DFT results

formula	space group	case	theory	result	measured
MnPbPd<sub>2</sub>	Fm-3m	on the lattice of MnPd2Sn	r2SCAN meta-GGA	lowest zone-centre optic mode frequency (negative when imaginary) 112.2 cm^-1	-
Be<sub>2</sub>Cl<sub>8</sub>Cs<sub>3</sub>Na	P-3m1	-	r2SCAN+rVV10	V<sub>zz</sub> at the Na nucleus -0.07 ×10²¹ V/m²; η<sub>Q</sub>(Na) 0.00; absolute value of eQV_zz/h at the sodium nucleus 0.176 MHz; highest nuclear quadrupole resonance frequency of sodium 0.088 MHz; V<sub>zz</sub> at the Be nucleus -0.23 ×10²¹ V/m²; η<sub>Q</sub>(Be) 0.00	-
Au<sub>3</sub>BaCa	Cmcm	-	r2SCAN meta-GGA	second-order elastic constant C<sub>11</sub> 56.4 GPa; second-order elastic constant C<sub>12</sub> 34.2 GPa; second-order elastic constant C<sub>13</sub> 37.8 GPa; second-order elastic constant C<sub>22</sub> 92.3 GPa; second-order elastic constant C<sub>23</sub> 55.5 GPa; second-order elastic constant C<sub>33</sub> 83.3 GPa	-
Ba<sub>16</sub>N<sub>19</sub>Nb<sub>5</sub>	P-1	-	r2SCAN meta-GGA	second-order elastic constant C<sub>24</sub> -5.3 GPa; second-order elastic constant C<sub>25</sub> 2.1 GPa; second-order elastic constant C<sub>26</sub> 1.9 GPa; second-order elastic constant C<sub>34</sub> 8.8 GPa; second-order elastic constant C<sub>35</sub> -6.5 GPa; second-order elastic constant C<sub>36</sub> 1.8 GPa	-
FeMn<sub>2</sub>	I4/mmm	-	r2SCAN meta-GGA	d ln M/d ln V 0.61; bulk modulus (K) 95.7 GPa	-
K<sub>3</sub>S<sub>4</sub>Sb	I-43m	-	HSE06 hybrid DFT	calculated minimum direct band gap 3.44 eV; calculated fundamental gap including spin–orbit effects 3.36 eV; calculated direct gap E<sub>g</sub>,dir with spin-orbit coupling included 3.44 eV	-
Ag3SbSe3	P21/c	-	r2SCAN meta-GGA	electron DOS mass m<sub>de</sub> 0.64 m₀; effective DOS N<sub>c</sub> (T = 300 K) 1.3e+19 cm⁻³; energy difference between the first and second conduction bands 0.26 eV; effective mass (holes) 1.1 m₀; DOS effective mass m*<sub>DOS</sub> (holes) 2.1 m₀; effective DOS N<sub>v</sub> (T = 300 K) 7.7e+19 cm⁻³	-
NiZn<sub>2</sub>	Cmcm	-	r2SCAN meta-GGA	imaginary part of the dielectric constant due to interband transitions at 3 eV 19; imaginary part of the dielectric constant due to interband transitions at 5 eV 9.2	-
CuScO2	Pna21	-	DFT (PBEsol)	atomic volume 11.3 Å^3/atom	CuScO2 (P63/mmc): volume = 12.79 Å³/atom (300 K, diffraction)
InMn<sub>2</sub>	I4/mmm	-	r2SCAN meta-GGA	mass density 7.15 g cm⁻³; cohesion energy 2.97 eV per atom; D(E<sub>F</sub>) 0.512 per eV per atom	-
trigonal CsNaPuF6	P-31c, No. 163	-	r2SCAN meta-GGA	magnetic moment per atom 0.44 μB/atom	-
ReRuSc<sub>2</sub>	Fm-3m	no spin	r2SCAN meta-GGA	mass density 9.36 g cm⁻³; D(E<sub>F</sub>) 1.142 per eV per atom	-